Computed values

formula, symmetry, system, functional, calculated band gap Eg [eV], experiment
SrY2BeO5 (strontium yttrium beryllium oxide), "P-1, #2", -, r2SCAN, 4.45, -
Na3As-type lithium phosphide, -, -, GW (G0W0 from r2SCAN), 1.79, -
C4Ca3N8Tl2, "C2/m, #12", -, r2SCAN+rVV10, 2.21, -
LiTiVO4 (lithium titanium vanadium oxide), "P41, #76", -, r2SCAN+U, 1.31, -
Al2B2BaO7, "R32, #155", (0001)-plane biaxial strain: -3%, HSE06@PBE, 6.36, unstrained Al2B2BaO7 (R32): optical gap = 6.19 eV
CsPS4Zn, "I-4, #82", -, HSE06, 4.00, -
NaLiNb2O6, R3, 1 + 1 superlattice, GW (G0W0 from PBE), 4.75, -
Br3NbS, "C2, #5", -, HSE06, 2.63, -
cubic magnesium phosphide, -, -, HSE06, 2.24, band gap = 1.6 eV (approximate value)
ordered In1.5Al0.5O3, "R3, #146", -, r2SCAN, 2.44, -
Ge11Si3, "R3, #146", -, r2SCAN+rVV10, 0.72, -
GeMgO5Sn, "C2/c, #15", -, HSE06, 4.41, -